First-principles data

Formula, Symmetry, System, Theory, Remark, Result, experimental value
Sb4Te3Se3, Cm, -, r2SCAN+rVV10, -, electron band mass 0.25 m0, -
BiCu2O2(AsO4), Pnma, at 300 kelvin, r²SCAN, -, phonon thermal conductivity in the a direction inside one 100 nm grain 1.6 W/mK; phonon thermal conductivity in the b direction inside one 100 nm grain 4.0 W/mK; lattice thermal conductivity along the c axis within a single 100 nm grain 1.4 W/mK, -
tetragonal palladium oxide, P42/mmc, at 300 kelvin, r²SCAN, -, κ_lat (a axis) 84 W/mK; lattice thermal conductivity along the b axis 84 W/mK; lattice thermal conductivity along the c axis 81 W/mK, -
Mg7Al22O40, C2, -, r²SCAN, -, heat of formation -3.24 eV per atom, -
LuHCl, R-3m, -, r²SCAN, -, electron-phonon coupling parameter λep 0.20; Σλ_ν/λ for the three lowest phonon branches (ν = 1–3) 23 %; critical temperature for superconductivity 0.00 K; Tc (anisotropic) 0.00 K; renormalized Sommerfeld coefficient γ0(1 + λep) 1.6 mJ/(K² mol of formula units); D(EF) including both spins 0.19 per eV per atom, -
ε-iron monosilicide, -, dilute Sb dopant, r²SCAN, it replaces Si, solution energy referenced to the solute chemical potential at saturation 2.22 eV; solute-induced volume change 10.1 Å³ per solute atom, -
(211)-oriented rhodium surface, Pm-3m, -, r²SCAN, perhaps lowered by a distortion, E_surf 0.45 J m-2, -
Co4Cu5, I4/mmm, -, r²SCAN, doubtful: the cell isn't fully relaxed, min. optical phonon freq. at Γ (imag. as negative) -220.7 1/cm, -
CsAg2IBr2, P21/m, -, r2SCAN+rVV10, -, E_hull 0.0 meV atom⁻¹; cohesive energy of the solid 2.85 eV per atom; calculated density 5.25 g/cm³; formation energy E_f calculated with spin–orbit coupling (SOC) -0.919 eV per atom, -
Sr2HfNiO6, P4/mmm, "P4/mmm ordering, 33% unlike pairs", PBEsol+SOC, doubtful: it includes the strain energy of another functional's geometry, configurational energy (Fm-3m ordering taken as zero) 62.55 meV atom⁻¹, -
HfVO3, R-3, temperature: 300, "Boltzmann equation in PET-OMat, on a structure that the potential relaxed and DFT didn't", -, "average lattice thermal conductivity at 300 K from the Boltzmann transport equation with a machine-learned potential 10.71 W/mK; lattice thermal conductivity (LTC) along the highest-LTC direction, MLFF-based BTE, 300 K 10.78 W/mK; lattice thermal conductivity along the least conductive direction at 300 K (BTE, machine-learned potential) 10.68 W/mK; anisotropy factor κ_lat(max)/κ_lat(min) at T = 300 K from the BTE with MLIP force constants 1.01; isotropic average of κl at 300 K in the absence of isotopic disorder (MLFF-based Boltzmann transport calculation) 10.75 W/mK; mean relative phonon linewidth at 300 K (BTE, machine-learning potential) 1.60 %", -
strontium tungstate, P4/nbm, substitutional F on the O site (F_O), HSE, -, (+/0) charge transition level above the VBM 4.22 eV; (+/0) charge transition level below the CBM 1.12 eV, -
PdF2-type nickel fluoride, -, -, r2SCAN+U, -, "electron density-of-states effective mass 15 m0; conduction band effective density of states Nc at 300 K 1.4e+21 per cm³; gap to the next-higher conduction band in the same spin channel 0.00 eV; hole effective mass mp* 2.2 m0; m*_DOS,h 2.3 m0; NV (300 K) 8.7e+19 per cm³", -
RbTbSe2, R-3m, -, MS2, -, V/N 30.4 Å³ per atom, "volume = 30.37 Å³/atom (153 K, diffraction)"
Rb3SbS3, P213, -, r2SCAN+rVV10, -, antimony electric field gradient (Vzz) -26.5 ×10²¹ V/m²; EFG asymmetry parameter η at the Sb site 0.00; Sb NQCC (absolute value) 348 MHz; frequency of the uppermost Sb NQR line 105 MHz; sulfur electric field gradient (Vzz) 14.6 ×10²¹ V/m²; EFG asymmetry parameter η at the S site 0.11, -
CrNi6Au, P4/mmm, -, r²SCAN, -, shear modulus G 88.5 GPa; Young's modulus E 230 GPa; negative ratio of transverse to axial strain 0.30; calculated density 10.7 g/cm³; bulk modulus under hydrostatic loading 189 GPa; universal anisotropy factor AU 0.78, -
PbFCl-type BaFI, -, -, GGA-PBEsol, -, calculated density 5.651 g/cm³; average nearest-neighbor distance ⟨dNN⟩ 2.957 Å; cell parameter a 4.596 Å; lattice parameter c 7.882 Å; mean bond length between the I site and its 9 nearest neighbours 3.593 Å, "a = 4.66, c = 7.95 Å (E0_1 type); BaFI (P4/nmm): density = 5.45 g/cm³ (Eu-doped)"
Ti6Ge5, Ibam, -, r²SCAN, -, % change in a per 1% change in cell volume 0.31; per cent change in b-axis length for a unit-cell volume change of 1 per cent 0.29; percent c-axis strain at 1% volumetric strain 0.40, -
Na3RuH7, P42/mnm, -, r²SCAN, -, B/G 1.61; longitudinal elastic wave velocity (vl) 4.74 km/s; transverse wave speed cT 2.77 km/s; Debye-averaged speed of sound 3.07 km/s; Debye temperature 415 K; lower limit of lattice thermal conductivity 1.2 W/mK, -
NaLiTl2F8, P2/m, -, HSE, -, calculated direct gap Eg^dir 4.26 eV; calculated SOC-corrected band gap 4.06 eV; calculated smallest same-k valence-to-conduction gap with SOC 4.20 eV, -
Ag2CuPO4, P-1, -, r2SCAN+rVV10, the magnetic order is undecided, largest atomic magnetic moment 0.62 μ_B; μ_0M_s 0.10 T; unsigned degree of spin polarisation at EF 83 %; FM stabilisation energy against the most favourable competing order 0.0 meV per magnetic atom, -
Mn3Pd3Pt2, Cmmm, -, r²SCAN, -, elastic stiffness constant C44 94.0 GPa; elastic stiffness constant C55 101 GPa; elastic stiffness constant C66 103 GPa, -
RuBi2O6, C2/m, "(100)-plane biaxial strain: +1.6%, cell clamped out of plane", r²SCAN, -, average nearest-neighbor distance ⟨dNN⟩ 2.061 Å; shortest Bi–neighbor distance in the first coordination shell 2.317 Å; distance from bismuth to the furthest atom in its first coordination sphere 2.748 Å, -
Cs3Tl2AgBr9, P-3m1, -, r2SCAN+rVV10, -, g(EF) 0.089 per eV per atom, -
NdMg2Ag, Fm-3m, -, r²SCAN, -, σ_abs/V for a small spherical nanoparticle in water at λ = 400–700 nm 21 μm²/μm³; σ_abs/V for a small spherical nanoparticle in water at λ = 700–1350 nm 7.2 μm²/μm³, -
Ag6In5Ga, Immm, -, r²SCAN, -, gallium electric field gradient (Vzz) 1.41 ×10²¹ V/m²; EFG asymmetry parameter η at the Ga site 0.45; Ga NQCC (absolute value) 5.84 MHz; frequency of the uppermost Ga NQR line 3.02 MHz, -
CaPdAgZn, R3m, -, r²SCAN, -, ε1 at 633 nm -7.5; ε2 at 633 nm 4.0, -
Ag3(AsO4)2, P21/c, -, r²SCAN, -, total magnetic moment per atom 0.08 μB/atom, -
ScNiAuIn, F-43m, -, r²SCAN, -, average partial charge on scandium by Bader partitioning 1.59 e; average partial charge on nickel by Bader partitioning -0.62 e; average partial charge on gold by Bader partitioning -1.30 e; average partial charge on indium by Bader partitioning 0.32 e, -
orthorhombic FeAl6(100) on a monoclinic HfS3(001) substrate, -, -, r2SCAN+rVV10, -, shortest nearest-neighbor distance across the interface 2.32 Å; interface dipole potential step ΔV -0.77 eV, -
rock-salt tantalum carbide, Fm-3m, biaxially strained by -0.5% in the (110) plane, HSE, -, density of electronic states g(E) within roughly 0.2 eV on either side of the Fermi level 0.256 states/eV per atom; mean carrier speed at the Fermi energy 11.71 10⁵ m/s; E_strained − E_unstrained 1.181 meV atom⁻¹; ⟨σ∥⟩ (tension positive) -3.606 GPa, -
Mg2AlCr3S8, R-3m, -, r2SCAN with spin–orbit coupling, -, magnetic anisotropy energy density -0.10 MJ/m³; magnetocrystalline anisotropy energy -0.057 meV per magnetic atom, -